Computed values

Task: estimate the DFT-LDA result for Al4TeSeS2Br4 (P1, No. 1) (remark: doubtful: it includes the strain energy of another functional's geometry).
Answer: formation energy from the elements -1.10 eV/atom

Task: estimate the GGA-PBEsol result for Bi9Se4S2 (P-1, No. 2).
Answer: formation energy from the elements -0.19 eV/atom

Task: estimate the r²SCAN result for BaSrAuGeSi2 (Fmmm, No. 69).
Answer: formation energy from the elements -0.68 eV/atom

Task: estimate the r2SCAN+rVV10 result for Li2Tl2GeTe4 (Fmm2, No. 42).
Answer: formation energy from the elements -0.54 eV/atom

Q: What does GGA-PBEsol give for Li2LaScTe4 (P2/m, No. 10)?
A: The formation energy from the elements is -1.24 eV/atom.

Task: estimate the HSE result for Ca3Hg2As4 (C2/m, No. 12).
Answer: formation energy from the elements -0.79 eV/atom

Task: estimate the r2SCAN+U result for CuMg14ZnO16 (Pmmm).
Answer: formation energy from the elements -2.81 eV/atom

Task: estimate the r2SCAN+U result for Li4CuMn3(PO4)4 (Pm, No. 6).
Answer: formation energy from the elements -2.42 eV/atom

Experimentally, AgSbSe2 (Fm-3m) has a formation enthalpy of -91 kJ/mol, or -0.236 eV/atom (298 K, EMF).
Task: estimate the r2SCAN+rVV10 result for AgSbSe2 (Pnma, No. 62).
Answer: formation energy from the elements -0.20 eV/atom

Q: What does r2SCAN+rVV10 give for BaSrNiGa (R3m, No. 160)?
A: The formation energy from the elements is -0.24 eV/atom.

Task: estimate the r²SCAN result for Mg15Cd (P-6m2, No. 187).
Answer: formation energy from the elements -0.01 eV/atom

Task: estimate the HSE result for ZrTiGe2O8 (C222, No. 21) (remark: doubtful: it includes the strain energy of another functional's geometry).
Answer: formation energy from the elements -2.51 eV/atom

Q: What does r²SCAN give for CaSnS2 (P2_1/c, No. 14)?
A: The formation energy from the elements is -1.43 eV/atom.

Task: estimate the r²SCAN result for Ca5Sn3Br (C2/m, No. 12).
Answer: formation energy from the elements -1.01 eV/atom

Q: What does PET-MAD-S 1.6 (machine-learned potential) give for PdPtF6 (R-3, No. 148)?
A: The formation energy from the elements is -1.42 eV/atom.

Measurements on Y3Al5O12 (Ia-3d) find a formation enthalpy of -7177 kJ/mol, or -3.719 eV/atom (298 K, calorimetry).
Q: What does PBE+D3 give for yttrium aluminum garnet (Y3Al5O12)?
A: The formation energy from the elements is -3.34 eV/atom.

Q: What does r²SCAN give for ZrNb11N (P4/mmm, No. 123) (without spin polarization)?
A: The formation energy from the elements is -0.28 eV/atom.

Q: What does r²SCAN give for Ga4SnSb2Se (I-42m)?
A: The formation energy from the elements is -0.25 eV/atom.

Q: What does r2SCAN+rVV10 give for Ca2P (Fm-3m, No. 225)?
A: The formation energy from the elements is -1.08 eV/atom.

Task: estimate the SevenNet-0+D3(BJ) (machine-learned potential) result for BeZnSiGeAs4 (P1, No. 1).
Answer: formation energy from the elements -0.16 eV/atom

Task: estimate the r²SCAN result for CaIn2TiO6 (P21).
Answer: formation energy from the elements -2.57 eV/atom

Measurements on CaV2O6 (C2/m) find a formation enthalpy of -2330 kJ/mol (298 K).
Q: What does r2SCAN+U give for CaV2O6 (C2/m, No. 12)?
A: The formation energy from the elements is -2.69 eV/atom.

Q: What does r²SCAN give for Sc3B2CHF (P3m1, No. 156)?
A: The formation energy from the elements is -1.31 eV/atom.

Task: estimate the r2SCAN+rVV10 result for La3PtNTe (P2_1/m, No. 11).
Answer: formation energy from the elements -1.48 eV/atom